First-principles data

Lu2CdS4 (Fd-3m), (100) facet, top layer half a plane of Cd, then 2 S, from the bulk band edges by r²SCAN -> surface ionization potential 6.03 eV
Co3Cr4(PO4)6 (P-1), (010) surface, ending in CrO3 over P, from the bulk band edges by r2SCAN+U -> surface ionization potential 6.92 eV
marokite (CaMn2O4), (100) facet, top layer Ca, then O and Mn2O3, from the bulk band edges by r2SCAN+U -> surface ionization potential 3.44 eV
Ca3AlP3 (Pnma), (100) facet, top layer P, then Ca, from the bulk band edges by r²SCAN -> surface ionization potential 3.54 eV
Sr2SnS4 (Ama2), (110) surface by r²SCAN -> surface ionization potential 6.50 eV
Ag2WSe4 (I-42m), nanosheet, 1 layer by r2SCAN+rVV10 -> surface ionization potential 5.31 eV
Zn2SnO4 (Cmmm), (110) surface, ending in Zn over O, from the bulk band edges by HSE06 -> surface ionization potential 7.27 eV [measured: Zn2SnO4 (Fd-3m): surface ionisation energy 7.94 eV]
Al2SiS (I-42d), (110) surface, 15.7 Å film by HSE06 -> surface ionization potential 5.50 eV
Sr2WO5 (C2/c), (11-2) facet, top layer O, then 2 O, 2 O and 2 Sr, from the bulk band edges by r²SCAN -> surface ionization potential 6.09 eV
CoGa2F9 (C2/m), (110) surface, ending in half a plane of F over GaF, from the bulk band edges by HSE06 -> surface ionization potential 12.27 eV
C12H8Ag2FeN8 (C2/c), (010) surface, ending in half a plane of H over 2 C, 2 N, half a plane of H and 2 C, from the bulk band edges by HSE06 -> surface ionization potential 5.80 eV
FeAl2F9 (P-3m1), (10-10) facet, top layer half a plane of F, then AlF, 2 F and FeF, from the bulk band edges by HSE06 -> surface ionization potential 12.49 eV
BePo (P63mc), (11-20) facet by r²SCAN -> surface ionization potential 4.96 eV
Be2Si2As3P (C2), (11-1) surface, ending in BeSiAsP over BeAs, from the bulk band edges by HSE06 -> surface ionization potential 5.60 eV
Li4Al3Ge3O12Br (P-43n), (110) surface, ending in half a plane of AlGe over 2 O, from the bulk band edges by r²SCAN -> surface ionization potential 7.30 eV
Sn6SiO8 (P63mc), (10-10) surface, ending in Sn over O, from the bulk band edges by r²SCAN -> surface ionization potential 5.45 eV
SrAg2MnV2O8 (C2/c), (10-2) facet, top layer O, then O, O and V, from the bulk band edges by HSE06 -> surface ionization potential 6.43 eV
Ca6HfO8 (Fm-3m), (210) facet, top layer O, then Ca4O2, from the bulk band edges by HSE06 -> surface ionization potential 5.36 eV
VS (P63/mmc), (21-30) facet, top layer S, then 2 V, S and S, from the bulk band edges by r²SCAN -> surface ionization potential 4.76 eV
Sr3PdIrO6 (C2/c), (110) facet, top layer Pd, then O, from the bulk band edges by r²SCAN -> surface ionization potential 3.91 eV
BiIrSe (P213), (210) facet, top layer half a plane of Ir, then Bi2Se2, from the bulk band edges by HSE06 -> surface ionization potential 5.00 eV
CaSi2B2O8 (Pnma), (001) facet, top layer Si2O2, then O, from the bulk band edges by HSE06 -> surface ionization potential 8.76 eV
Y2Cu2O5 (Pnma), (010) facet, top layer Y, then 2 O, from the bulk band edges by HSE06 -> surface ionization potential 4.40 eV
C18H20CuN4O6 (P-1), (010) surface, ending in H over O (out of COH), N, H, C, CH (out of COH), CH, C and C, from the bulk band edges by HSE06 -> surface ionization potential 6.00 eV
Ruddlesden-Popper Ba3Zr2S7 (I4/mmm), (100) facet, top layer Ba3Zr2S7, then Ba3Zr2S7, from the bulk band edges by HSE06 -> surface ionization potential 5.26 eV
WO3 (P-421c), (100) facet by r2SCAN+rVV10 -> surface ionization potential 8.20 eV
In3Ga2P5 (I-4m2), (100) surface, 8.0 Å film by LAK -> surface ionization potential 5.56 eV
Ag2PO3F (C2/c), (001) facet, top layer half a plane of Ag, then F, from the bulk band edges by r²SCAN -> surface ionization potential 6.55 eV
InAlO3 (P63/mmc), (10-10) surface by r²SCAN -> surface ionization potential 5.75 eV
LuSeO3Cl (Pnma), (010) facet, 10.2 Å film by r²SCAN -> surface ionization potential 7.57 eV
CuSCN (P63mc), (11-20) surface by r²SCAN -> surface ionization potential 5.08 eV [measured: CuSCN (beta-CuSCN, P63mc): surface ionisation energy 5.72 eV (film, synchrotron photoelectron spectroscopy)]
RbNaTiO3 (C2/c), (101) facet, top layer O, then RbNaTiO, from the bulk band edges by HSE06 -> surface ionization potential 6.17 eV